Simulation summary

Experimentally, CaWO4 (I41/a) has a formation enthalpy of -1645.2 kJ/mol, or -2.8418 eV/atom (single crystal, 298 K). At the DFT (r2SCAN) level, calcium tungstate [No. 36] shows a ΔH$_f$ of -2.8 eV atom⁻¹. At the DFT (r2SCAN) level, MgMnN$_2$ [No. 166] shows a ΔH$_f$ of -0.8 eV atom⁻¹. According to DFT (PBEsol), Ti$_3$ReNi$_2$ [No. 123] has a ΔH$_f$ of -0.4 eV atom⁻¹. According to r²SCAN+rVV10, Ba$_2$MgScSe$_5$ [No. 36] has a ΔH$_f$ of -1.9 eV atom⁻¹. Measurements on SbF3 (orthorhombic, Ama2) find a formation enthalpy of -915.5 kJ/mol (298 K). According to r²SCAN+rVV10, SbF3 [C2/m] has a ΔH$_f$ of -2.5 eV atom⁻¹. At the r²SCAN+U level, Ba2CaFeV2F14 [C2/c] shows a ΔH$_f$ of -3.6 eV atom⁻¹. According to PBE0, K$_2$Sn$_2$S$_5$ [No. 15] has a ΔH$_f$ of -0.8 eV atom⁻¹. According to r²SCAN+rVV10, Li$_4$PmTb$_3$Te$_8$ [No. 166] has a ΔH$_f$ of -1.5 eV atom⁻¹. At the DFT (r2SCAN) level, Ti$_2$PdAu [No. 123] shows a ΔH$_f$ of -0.5 eV atom⁻¹. At the DFT (r2SCAN) level, WPt2 [Cmcm] shows a ΔH$_f$ of -0.3 eV atom⁻¹. At the PET-OMat-S (machine-learned potential) level, Sr$_2$HgP$_2$ [No. 139] shows a ΔH$_f$ of -0.8 eV atom⁻¹. Measurements on SbTeI (C2/m) find a formation enthalpy of -55.9 kJ/mol (at 298 K, by electromotive force measurements). At the r²SCAN-L level, SbTeI [C2/m] shows a ΔH$_f$ of -0.3 eV atom⁻¹. At the DFT (r2SCAN) level, Fe$_6$AlGe [No. 123] shows a ΔH$_f$ of -0.1 eV atom⁻¹. According to MACE-MPA-0 (machine-learned potential), Lu4PAsBiSb [P2/m] has a ΔH$_f$ of -1.2 eV atom⁻¹. According to r²SCAN+rVV10, C$_{10}$H$_{10}$Cu$_3$N$_4$O$_{12}$ [No. 14] has a ΔH$_f$ of -0.7 eV atom⁻¹. At the DFT (r2SCAN) level, HoGa$_3$ [No. 166] shows a ΔH$_f$ of -0.6 eV atom⁻¹. At the DFT (r2SCAN) level, SrPd3Si2 [Imma] shows a ΔH$_f$ of -0.8 eV atom⁻¹. At the DFT (r2SCAN) level, NbFeP2 [Pnma] shows a ΔH$_f$ of -0.7 eV atom⁻¹. At the DFT (r2SCAN) level, Ba$_2$Pd$_3$Si$_5$ [No. 72] shows a ΔH$_f$ of -0.6 eV atom⁻¹. At the rVV10 level, SnPt$_3$S$_6$Se$_2$ [No. 156] shows a ΔH$_f$ of -0.4 eV atom⁻¹. According to LAK, PtCo$_3$Al$_4$ [No. 229] (remark: doubtful: it includes the strain energy of another functional's geometry) has a ΔH$_f$ of -0.6 eV atom⁻¹. According to r²SCAN+rVV10, scandium monotelluride [No. 187] has a ΔH$_f$ of -1.3 eV atom⁻¹. At the r²SCAN+rVV10 level, Cu$_2$MoSe$_4$ [No. 111] shows a ΔH$_f$ of -0.4 eV atom⁻¹. At the DFT (r2SCAN) level, CoTi$_2$S$_4$ [No. 227] shows a ΔH$_f$ of -1.3 eV atom⁻¹.